First-principles data

r²SCAN run on KScCl2F2 (P4/mmm, #123) finished: volume = 22.5 Å³ per atom
r²SCAN run on LaRh2IrGa4 (R-3m, #166) finished: volume = 17.4 Å³ per atom
r²SCAN run on Ag2ZnSiTe4 (I-4, #82) finished: volume = 29.9 Å³ per atom
r²SCAN run on RuZn3 (Pm-3m, #221) finished: volume = 13.3 Å³ per atom [expt.: RuZn3 (I4/mmm): volume 13.80 Å³/atom (293 K, diffraction)]
r²SCAN+rVV10 run on LiSn2Br6 (Pnnm) finished: volume = 30.6 Å³ per atom
PBEsol run on In3Al3As5Sb (P3m1) finished: volume = 26.5 Å³ per atom
r²SCAN run on CaMgZn2O4 (I-42m, #121) finished: volume = 12.9 Å³ per atom
GFN1-xTB (tight binding) run on Ga5NPAs3 (Imm2, #44) finished: volume = 21.0 Å³ per atom
rMS-RPBEl run on Ti4GeC2S (P-6m2) finished: volume = 13.0 Å³ per atom
vdW-DF-cx run on ordered IrGa0.5Al0.5 (P4/mmm, #123) finished: volume = 13.7 Å³ per atom
r²SCAN run on Co3ZnIn2 (P4/mmm, #123) finished: volume = 14.3 Å³ per atom
r²SCAN run on Y2Pd15Ag2 (R-3m, #166) finished: volume = 16.9 Å³ per atom
r²SCAN run on Ca3Pt2Ga2 (Pbcm, #57) finished: volume = 22.3 Å³ per atom
PBEsol run on Al5B2P2As5 (R3m, #160), (0001) in-plane biaxial strain of +1% finished: volume = 19.8 Å³ per atom
r²SCAN run on Ba6Ag3Ge5 (Cm, #8) finished: volume = 30.8 Å³ per atom
r²SCAN run on BaNi2Cu2Au2ZnSn2 (Cmmm, #65) finished: volume = 20.3 Å³ per atom
r²SCAN run on Hf2WIn (P4/mmm) finished: volume = 19.9 Å³ per atom
MACE-MPA-0 (machine-learned potential) run on YZnSbO (P4/nmm, #129) finished: volume = 20.2 Å³ per atom
SCAN+rVV10 run on Ti2MoS5Se (Cm, #8) finished: volume = 19.1 Å³ per atom
MS0 run on Sc3Co2Al4 (P-6, #174), AFM, alternating (0001) planes finished: volume = 16.6 Å³ per atom
PET-OMAD-S+D3(BJ) (machine-learned potential) run on CaTe (R-3m, #166) finished: volume = 38.1 Å³ per atom [expt.: CaTe (Fm-3m): volume 31.93 Å³/atom (diffraction)]
r²SCAN run on Ir2O5 (C2/c, #15) finished: volume = 10.6 Å³ per atom
PBEsol run on CsRbPdS2 (Imm2) finished: volume = 26.9 Å³ per atom
PET-OMat-S+D3(BJ) (machine-learned potential) run on ordered Sc0.75Ga0.25N (I4/mmm, #139), at a pressure of 7.5 GPa finished: volume = 10.5 Å³ per atom